{"compound": "HfV₂N", "space_group": "Cmmm, orthorhombic", "system": "with the lattice vectors of HfTi₂N", "method": "PBEsol+DMFT", "electronic specific heat coefficient Cel/T [mJ/(mol K²)]": 24.744}
{"compound": "B2 NdCd", "method": "DFT-r2SCAN", "energy above the ground-state hull [meV/atom]": 0.0, "N(EF) [per eV per atom]": 0.92, "Sommerfeld parameter γ from the bare DOS at EF [mJ/(mol K²)]": 4.34, "mass density [g/cm3]": 7.52, "non-4f contribution to the total magnetic moment [μB per formula unit]": 0.51}
{"compound": "TeO₂", "space_group": "P-1, triclinic", "method": "r2SCAN+rVV10", "vibrational entropy S_vib at T = 50 K [J/(mol K)]": 7.5, "vibrational entropy S_vib at T = 100 K [J/(mol K)]": 21.6, "vibrational entropy S_vib at T = 200 K [J/(mol K)]": 48.0, "vibrational entropy S_vib at T = 298 K [J/(mol K)]": 69.6, "vibrational entropy S_vib at T = 600 K [J/(mol K)]": 115.2, "vibrational entropy S_vib at T = 1000 K [J/(mol K)]": 151.8, "experiment": "TeO2 (P41212): standard entropy = 16.99 cal/(mol K) (298 K)"}
{"compound": "Ti₂CSb", "space_group": "P6₃/mmc, hexagonal", "method": "DFT-r2SCAN", "energy above the ground-state hull [meV/atom]": 8, "cohesion energy [eV/atom]": 5.65, "N(EF) [per eV per atom]": 0.64, "Sommerfeld parameter γ from the bare DOS at EF [mJ/(mol K²)]": 6.08, "mass density [g/cm3]": 6.38, "formation enthalpy with spin-orbit coupling [eV/atom]": -0.772}
{"compound": "Sr2IrCu", "space_group": "R3m", "method": "r2SCAN+rVV10", "energy above the ground-state hull [meV/atom]": 18, "cohesion energy [eV/atom]": 4.06, "N(EF) [per eV per atom]": 0.51, "Sommerfeld parameter γ from the bare DOS at EF [mJ/(mol K²)]": 4.84, "mass density [g/cm3]": 5.87, "formation enthalpy with spin-orbit coupling [eV/atom]": -0.141}
{"compound": "PtSn4-type IrSn₄", "method": "DFT-r2SCAN", "energy above the ground-state hull [meV/atom]": 31, "cohesion energy [eV/atom]": 4.18, "N(EF) [per eV per atom]": 0.33, "Sommerfeld parameter γ from the bare DOS at EF [mJ/(mol K²)]": 3.95, "mass density [g/cm3]": 9.56, "formation enthalpy with spin-orbit coupling [eV/atom]": -0.137, "experiment": "IrSn4 (I41/acd): Sommerfeld coefficient = 5.5 mJ/(mol K²) (below 2.5 K, by specific heat, on a single crystal)"}
{"compound": "Cu₁₁Mn₁₃O₃₂", "space_group": "C2/m, monoclinic", "method": "r2SCAN+U", "energy above the ground-state hull [meV/atom]": 20, "N(EF) [per eV per atom]": 0.02, "Sommerfeld parameter γ from the bare DOS at EF [mJ/(mol K²)]": 2.8, "mass density [g/cm3]": 5.54}
{"compound": "CaPu₃Br₈", "space_group": "R-3m, rhombohedral", "method": "r2SCAN+rVV10", "energy above the ground-state hull [meV/atom]": 44, "cohesion energy [eV/atom]": 3.99, "N(EF) [per eV per atom]": 0.18, "Sommerfeld parameter γ from the bare DOS at EF [mJ/(mol K²)]": 5.0, "mass density [g/cm3]": 5.82, "formation enthalpy with spin-orbit coupling [eV/atom]": -1.812}
{"compound": "Y₄Ag", "space_group": "I4/mmm, tetragonal", "method": "DFT-r2SCAN", "energy above the ground-state hull [meV/atom]": 42, "cohesion energy [eV/atom]": 3.96, "N(EF) [per eV per atom]": 1.04, "Sommerfeld parameter γ from the bare DOS at EF [mJ/(mol K²)]": 12.25, "mass density [g/cm3]": 5.18}
{"compound": "Ba₂CoNi₃P₈", "space_group": "P-4m2, tetragonal", "method": "PBEsol+DMFT", "electronic specific heat coefficient Cel/T [mJ/(mol K²)]": 21.83}
{"compound": "La₂MgVO₆", "space_group": "P2₁/c, monoclinic", "method": "r2SCAN+U", "heat capacity at 50 K and constant volume [J/(mol K)]": 31, "heat capacity at 100 K and constant volume [J/(mol K)]": 82, "heat capacity at 200 K and constant volume [J/(mol K)]": 159, "heat capacity at 298 K and constant volume [J/(mol K)]": 197, "heat capacity at 600 K and constant volume [J/(mol K)]": 234, "heat capacity at 1000 K and constant volume [J/(mol K)]": 244}
{"compound": "Sc₂Mn₄Ni₃C₃", "space_group": "C2/c, monoclinic", "method": "DFT-r2SCAN", "energy above the ground-state hull [meV/atom]": 110, "cohesion energy [eV/atom]": 5.10, "N(EF) [per eV per atom]": 0.45, "Sommerfeld parameter γ from the bare DOS at EF [mJ/(mol K²)]": 12.7, "mass density [g/cm3]": 6.38}
{"compound": "KGd₂CuSe₄", "space_group": "Cmcm, orthorhombic", "method": "r2SCAN+rVV10", "vibrational entropy S_vib at T = 50 K [J/(mol K)]": 44.0, "vibrational entropy S_vib at T = 100 K [J/(mol K)]": 126.4, "vibrational entropy S_vib at T = 200 K [J/(mol K)]": 244.8, "vibrational entropy S_vib at T = 298 K [J/(mol K)]": 320.0, "vibrational entropy S_vib at T = 600 K [J/(mol K)]": 457.6, "vibrational entropy S_vib at T = 1000 K [J/(mol K)]": 558.4}
{"compound": "Sc₅Se₂", "space_group": "C2/c, monoclinic", "method": "a learned potential, harmonic, on a structure that the potential relaxed and DFT didn't", "MLIP ratio of the top to the bottom of the first phonon gap (1 if gapless)": 1, "ZPE (MLIP) [meV/atom]": 31.8, "S_vib (298 K, MLIP) [J/(mol K)]": 228.2}
{"compound": "Hf4RhGa", "space_group": "P4/mmm", "method": "PBEsol+DMFT", "electronic specific heat coefficient Cel/T [mJ/(mol K²)]": 7.944}
{"compound": "HfVSe₄", "space_group": "C2/m, monoclinic", "method": "r2SCAN+rVV10", "energy above the ground-state hull [meV/atom]": 61, "cohesion energy [eV/atom]": 4.88, "N(EF) [per eV per atom]": 0.25, "Sommerfeld parameter γ from the bare DOS at EF [mJ/(mol K²)]": 3.48, "mass density [g/cm3]": 6.43, "formation enthalpy with spin-orbit coupling [eV/atom]": -1.144}
{"compound": "VFeSb", "space_group": "P6₃/mmc, hexagonal", "system": "uniaxial ε_[1-100] = +3%, ε⊥ = 0", "method": "PBEsol+DMFT", "electronic specific heat coefficient Cel/T [mJ/(mol K²)]": 19.245}
{"compound": "Pd2Sb", "method": "DFT-r2SCAN", "relative formation volume [%]": -14.1, "enthalpy of formation [kJ/mol]": -131.7, "E(compound) − E(competing phases) [kJ/mol]": -0.39, "Young's modulus [GPa]": 115, "bulk modulus (K) [GPa]": 137, "rigidity modulus [GPa]": 42}
{"compound": "danburite (CaSi₂B₂O₈)", "method": "DFT-r2SCAN", "heat capacity at 50 K and constant volume [J/(mol K)]": 16, "heat capacity at 100 K and constant volume [J/(mol K)]": 57, "heat capacity at 200 K and constant volume [J/(mol K)]": 130, "heat capacity at 298 K and constant volume [J/(mol K)]": 183, "heat capacity at 600 K and constant volume [J/(mol K)]": 268, "heat capacity at 1000 K and constant volume [J/(mol K)]": 302}
{"compound": "Li₄Ce₃Sn₄", "space_group": "Immm, orthorhombic", "method": "DFT-r2SCAN", "energy above the ground-state hull [meV/atom]": 0.0, "cohesion energy [eV/atom]": 3.54, "N(EF) [per eV per atom]": 0.33, "Sommerfeld parameter γ from the bare DOS at EF [mJ/(mol K²)]": 8.5, "mass density [g/cm3]": 5.71, "formation enthalpy with spin-orbit coupling [eV/atom]": -0.702}
{"compound": "TiIrPdCu", "space_group": "F-43m, cubic", "method": "DFT-r2SCAN", "energy above the ground-state hull [meV/atom]": 71, "cohesion energy [eV/atom]": 5.48, "N(EF) [per eV per atom]": 0.26, "Sommerfeld parameter γ from the bare DOS at EF [mJ/(mol K²)]": 2.48, "mass density [g/cm3]": 12.2, "formation enthalpy with spin-orbit coupling [eV/atom]": -0.520}
{"compound": "Ti₃O₄", "space_group": "Pnma, orthorhombic", "method": "r2SCAN, harmonic", "band-edge frequency ratio f_upper/f_lower of the first phononic bandgap calculated with r2SCAN (1 if no gap exists)": 1, "r2SCAN ZPE [meV/atom]": 77.3, "harmonic vibrational entropy at 298 K from r2SCAN [J/(mol K)]": 92.4, "harmonic vibrational heat capacity per unit volume at 298 K calculated with r2SCAN [MJ/(m³·K)]": 3.22}
{"compound": "Ir₃S₈", "space_group": "R-3, rhombohedral", "method": "DFT-r2SCAN", "heat capacity at 50 K and constant volume [J/(mol K)]": 34, "heat capacity at 100 K and constant volume [J/(mol K)]": 103, "heat capacity at 200 K and constant volume [J/(mol K)]": 197, "heat capacity at 298 K and constant volume [J/(mol K)]": 234, "heat capacity at 600 K and constant volume [J/(mol K)]": 263, "heat capacity at 1000 K and constant volume [J/(mol K)]": 271}
{"compound": "Rb2TlCu2F7", "space_group": "I4/mmm", "method": "DFT-r2SCAN", "energy above the ground-state hull [meV/atom]": 45, "cohesion energy [eV/atom]": 3.71, "N(EF) [per eV per atom]": 0.16, "Sommerfeld parameter γ from the bare DOS at EF [mJ/(mol K²)]": 4.4, "mass density [g/cm3]": 5.70, "formation enthalpy with spin-orbit coupling [eV/atom]": -2.236}